AcMnAsO6 (No. 149) by HSE → largest absolute integrated magnetization in any Mn atomic sphere 2.63 μ_B
Li2Ti3S6 (C2/m) by HSE → largest absolute integrated magnetization in any Ti atomic sphere 0.70 μ_B
MnInPaO6 (No. 149) by HSE → largest absolute integrated magnetization in any Mn atomic sphere 2.68 μ_B
manganese antimonate (No. 150) by HSE → largest absolute integrated magnetization in any Mn atomic sphere 4.24 μ_B [lab value: ordered moment = 4.6 μB (for Mn, at 2.6 K, by neutron diffraction, on a powder)]
Ca3Cr2Si4O14 (No. 15) by HSE → largest absolute integrated magnetization in any Cr atomic sphere 2.37 μ_B
LaMo(PO4)2 (No. 164) by HSE → largest absolute integrated magnetization in any Mo atomic sphere 1.74 μ_B
iron(III) hydrogen pyrophosphate (No. 14) by HSE → largest absolute integrated magnetization in any Fe atomic sphere 4.07 μ_B
Mn7CrO16 (P2/m) by HSE → largest absolute integrated magnetization in any Mn atomic sphere 2.70 μ_B, largest absolute integrated magnetization in any Cr atomic sphere 1.77 μ_B
RbAgFeBr5 (C2/c) by HSE → largest absolute integrated magnetization in any Fe atomic sphere 3.92 μ_B, largest absolute integrated magnetization in any Br atomic sphere 0.13 μ_B
olivine MgFeSiO4 by HSE → largest absolute integrated magnetization in any Fe atomic sphere 3.50 μ_B
Cs3Pd2Br7 (I4/mmm) by HSE → largest absolute integrated magnetization in any Pd atomic sphere 0.91 μ_B
Bi2FeGaO6 (No. 8) by HSE → largest absolute integrated magnetization in any Fe atomic sphere 3.81 μ_B, largest absolute integrated magnetization in any O atomic sphere 0.22 μ_B
Co2Te3O7(SeO3) (No. 62) by HSE → largest absolute integrated magnetization in any Co atomic sphere 2.61 μ_B
VB4O7 (Cmcm) by HSE → largest absolute integrated magnetization in any V atomic sphere 2.26 μ_B
Cs2SrCrCl6 (I4/mmm) by HSE → largest absolute integrated magnetization in any Cr atomic sphere 3.46 μ_B
La2NiGaSe5 (No. 36) by HSE → largest absolute integrated magnetization in any Ni atomic sphere 0.93 μ_B